First-principles data

DFT-PBEsol run on rock-salt titanium nitride (space group Fm-3m), +2% uniaxial strain along [111] finished: resistivity times mean free path, ρλ (in the basal plane) = 5.865 10⁻¹⁶ Ω m², resistivity times mean free path, ρλ (along c) = 6.285 10⁻¹⁶ Ω m², energy relative to the unstrained cell = 4.852 meV/atom, uniaxial stress, positive in tension = 8.670 GPa
rigid-ion Morse (force field) run on periclase (magnesium oxide), +1.5% shear strain between [110] and [001] finished: energy relative to the unstrained cell = 0.703 meV/atom, shear stress = 1.577 GPa
r2SCAN+rVV10 run on Sr2CrCl6 (space group P-1) finished: largest atomic moment = 3.41 μB, magnetisation = 0.00 T, lead of parallel spins over the best other order = -4.7 meV per magnetic atom
r2SCAN+rVV10 run on TlNbB2O6 (space group Pmn21) finished: formation energy = -2.49 eV/atom
DFT-PBE run on SiSn (space group P3m1), Bi substitutional on Sn (next to 4 Sn), 1 in 12 finished: substitution energy = 0.54 eV
DFT-r2SCAN run on beta-Sn2P2O7 (space group P-1) finished: volume = 15.7 Å³/atom [experimental value: volume = 15.01 Å³/atom (93 K, diffraction)]
r2SCAN+rVV10 run on Pa3VSb5 (space group P63/mcm) finished: volume = 24.9 Å³/atom
DFT-r2SCAN run on Ge5SiAsP5, neutral As antisite on the P site (site 3 of 5) in a sheet, 36-atom cell, from the pure elements (remark: doubtful: it includes the strain energy of another functional's geometry) finished: formation energy = -0.07 eV
DFT-r2SCAN run on K2AuO (space group Pnnm) finished: magnetic moment = 0.00 μB/atom
HSE (25% exact exchange in Si, 33% in Ge) defect energies with mass action run on Ge, doped with 10^20.22 cm⁻³ Ga, grown at 900 °C finished: log10 of the holes per cm³ = 20.22, log10 of the solubility per cm³ = 20.72, supersaturation = -0.381 eV
optB86b-vdW run on TaNbSe2Cl2 (space group P3m1) finished: magnetic moment = 0.00 μB/atom
PET-OMAD-S (machine-learned potential) run on half-Heusler TiCoSb (space group F-43m), -1.2% biaxial strain in the (001) plane finished: volume = 16.2 Å³/atom
DFT-r2SCAN run on Y2B3C2 (space group Cmmm) finished: formation energy = -0.60 eV/atom
r2SCAN+rVV10 run on NiMnI4 (space group R-3m) finished: largest atomic moment = 4.53 μB, magnetisation = 0.19 T, lead of parallel spins over the best other order = -6 meV per magnetic atom
DFT-r2SCAN run on ReOs3B2 (space group P3m1) finished: bulk modulus = 388 GPa
PET-OMat-S (machine-learned potential) run on B1 strontium telluride finished: volume = 38.0 Å³/atom
DFT-PBE run on hcp yttrium (space group P63/mmc), +1.5% biaxial strain in the (0001) plane finished: lowest optical phonon at the zone centre (negative if imaginary) = 93.23 cm⁻¹
HSEsol run on LiMg2AlTe4 (space group Pmn21) finished: volume = 31.3 Å³/atom
DFT-r2SCAN run on VNiB (space group Pnma) finished: bulk modulus = 280 GPa
r2SCAN+rVV10 run on Tl2PtBr4 (space group P4/mmm) finished: volume = 33.2 Å³/atom
DFT-PBEsol run on B1 lead selenide finished: density = 8.357 g/cm³, mean distance to the nearest neighbour = 3.052 Å, lattice constant a = 6.104 Å, mean distance from the Pb site to its 6 nearest neighbours = 3.052 Å [experimental value: density = 8.15 g/cm³ (300 K), a = 6.125 Å (cubic)]
DFT-r2SCAN run on TcRu3B6 (space group P3m1) finished: density = 8.24 g/cm³, cohesive energy = 6.61 eV/atom, states at Fermi level = 0.197 per eV per atom
WC run on marcasite-type iron diphosphide finished: electron effective mass = 1.18 m_e
PET-OMAD-S (machine-learned potential) run on Hf2Si (dihafnium silicide) (space group I4/mcm) (remark: without LO-TO splitting) finished: highest zone-center phonon = 330 cm-1